Simulation summary

| Crystal | Symmetry | System | Functional | Remark | Result | lab value |
|---|---|---|---|---|---|---|
| SnGeSi$_4$N$_8$ | Pm | +0.5% uniaxial strain along [100] | r2SCAN | - | mean atomic volume 11.6 Å3/atom | - |
| BaSn(PO$_4$)$_2$ | C2/m | F$_{\mathrm{O}}$ defect, site 4i at 0.31 0 0.88 | r²SCAN with HSE06 band edges | - | N$_{unpaired}$ (q = +1) 0.00; N$_{unpaired}$ (q = 0) 1; N$_{unpaired}$ (q = -1) 0.00 | - |
| C$_{11}$H$_8$BrNO$_3$ | P-1 | - | r²SCAN+rVV10 | - | mean atoms-in-molecules (AIM) charge on C 0.37 e; mean atoms-in-molecules (AIM) charge on H 0.11 e; mean atoms-in-molecules (AIM) charge on O -1.17 e; mean atoms-in-molecules (AIM) charge on N -1.24 e; mean atoms-in-molecules (AIM) charge on Br -0.15 e | - |
| Cmcm TiSi2(010) on C2/m As2Te3(201) | - | - | r²SCAN+rVV10 | this method failed a lab check: work of separation | work per unit area to separate the interface into two free surfaces 1.55 J/m2 | - |
| Sr2FeO4 | I4/mmm | - | r²SCAN+U | - | first-neighbor distance r(Fe–O) 1.93 Å; first-neighbor distance r(Sr–O) 2.49 Å | - |
| LiBeP | P4/nmm | - | r2SCAN | - | principal component of the electric field gradient at the lithium site -0.016 ×10²¹ V/m²; EFG asymmetry parameter η at the Li site 0.00; Li NQCC (absolute value) 0.016 MHz; highest-frequency Li NQR line 0.008 MHz; principal component of the electric field gradient at the beryllium site -0.048 ×10²¹ V/m²; EFG asymmetry parameter η at the Be site 0.00 | - |
| Pd$_2$CuAl$_3$ | P4/mmm | - | PBEsol | - | calculated band gap 0.00 eV | - |
| La$_4$Se$_3$ | R-3m | - | vdW-DF | - | near-Fermi-level density of states (DOS, window half-width ≈ 0.2 eV) 1.186 states/eV per atom | - |
| BiTh$_2$N$_2$ | I4/mmm | - | r2SCAN | - | shear modulus of elasticity 37.4 GPa; E-modulus 95.9 GPa; ν 0.28; crystal density 9.94 g/cc; modulus of hydrostatic compression 71.0 GPa; universal anisotropy 1.5 | density 10.3 g/cm³ ((Na0.25Bi0.75)2O2Cl type, X-ray density) |
| C4H7ClN2Na2O4S | Imma | C vacancy | HSE06 | - | acceptor ionization energy (0/-1) 1.60 eV; E$_c$ − ε(0/-1) 2.25 eV; ε(-1/-2) − E$_v$ 3.10 eV; E$_c$ − ε(-1/-2) 0.75 eV | - |
| AgPbAsS$_3$ | P2$_1$/c | - | r2SCAN | - | mean atomic volume 23.7 Å3/atom | volume 22.90 Å³/atom (diffraction) |
| HfCo$_4$Al$_8$ | I4/mmm | - | r2SCAN | - | mean atomic volume 13.4 Å3/atom | - |
| YAl3 | P63/mmc | - | r2SCAN | - | plasma frequency ω$_p$ 4.47 eV; RMS Fermi velocity 7.72 ×10⁵ m/s; product of electrical resistivity ρ and carrier mean free path λ 20.4 ×10⁻¹⁶ Ω m²; smallest intraband plasma frequency 4.20 eV; Drude plasma energy (maximum over directions) 4.97 eV; figure of merit ρλ along the optimal transport axis 18.0 ×10⁻¹⁶ Ω m² | - |
| Y2IrPtAl4 | Amm2 | - | r2SCAN | - | worst-axis ρ$_{0λ}$ 24.1 ×10⁻¹⁶ Ω m² | - |
| BaSr$_2$CaCl$_8$ | Pmmm | - | r²SCAN+rVV10 | - | n-type DOS effective mass 1.0 m_e; effective conduction band density of states (300 K) 2.6e+19 cm⁻³; ΔE to next CB 0.16 eV; hole effective mass 1.3 m_e; m$_{dh}$* 3.9 m_e; 300 K effective density of valence-band states N$_V$ 1.9e+20 cm⁻³ | - |
| C$_{20}$H$_{30}$F$_6$FeP | C2/m | - | r²SCAN+rVV10 | - | H 1s orbital occupancy per atom 0.7; barycentre of the filled part of the H 1s band referenced to the valence band edge E$_v$ -5.18 eV; F 2p orbital occupancy per atom 5.6; barycentre of the filled part of the F 2p band referenced to the valence band edge E$_v$ -5.27 eV | - |
| HfTiFe$_3$Ga | R3m | double counting: fixed, bands: r2scan, kelvin: 600 | r²SCAN+DMFT at 600 K with a fixed double counting | - | minimum of the magnetic-ion character at the VBM and at the CBM (DMFT, 0 if gapless or if the gap is set by a wide band) 0.00 % | - |
| MgZnO$_2$ | P3m1 | Au$_{\mathrm{i}}$ defect | the study of a defect (r²SCAN, against HSE06's band edges, with one trapped carrier's self-interaction removed) | - | ΔH$_f$ of the defect at E$_F$ = E$_{VBM}$ + E$_g$/2 in its most favorable growth limit 3.69 eV; mid-gap formation enthalpy ΔH$_f$ of the Au interstitial (Δμ_Au = 0 relative to the element) 3.69 eV | - |
| RuSb | Pnma | +2.4% biaxial strain in the (010) plane | vdW-DF2 | - | near-Fermi-level density of states (DOS, window half-width ≈ 0.2 eV) 0.986 states/eV per atom; ΔE vs. the undeformed cell 9.998 meV/atom; average in-plane normal stress (+ tensile, − compressive) 3.157 GPa | - |
| Rb$_2$PtI$_4$Cl$_2$ | C2/m | - | r²SCAN+rVV10 | - | principal component of the electric field gradient at the rubidium site -1.32 ×10²¹ V/m²; EFG asymmetry parameter η at the Rb site 0.51; Rb NQCC (absolute value) 4.28 MHz; highest-frequency Rb NQR line 2.23 MHz; principal component of the electric field gradient at the iodine site 81.1 ×10²¹ V/m²; EFG asymmetry parameter η at the I site 0.03 | - |
| La$_3$Pt$_2$Al$_4$ | C2/m | - | r2SCAN | - | lightness (L*) 79; CIELAB red-green coordinate a* -1; b* 4; C* value in CIELAB color space 4 | - |
| PbHg$_4$Se$_2$Te$_3$ | I-4m2 | - | PBEsol | - | calculated band gap 0.00 eV | - |
| MnFeZnN | R3m | - | r2SCAN | - | principal component of the electric field gradient at the zinc site -5.49 ×10²¹ V/m²; EFG asymmetry parameter η at the Zn site 0.09; Zn NQCC (absolute value) 16.2 MHz; highest-frequency Zn NQR line 4.85 MHz; principal component of the electric field gradient at the nitrogen site 0.71 ×10²¹ V/m²; EFG asymmetry parameter η at the N site 0.10 | - |
| CuHg$_2$AlSe$_2$S$_2$ | Fmm2 | - | r2SCAN | - | crystal density 6.291 g/cc; nearest-neighbor distance averaged over all atoms 2.394 Å; unit-cell edge length a 7.963 Å; unit-cell parameter b 8.108 Å; c-axis length 11.67 Å; average distance from S to its 4 nearest neighbors 2.440 Å | - |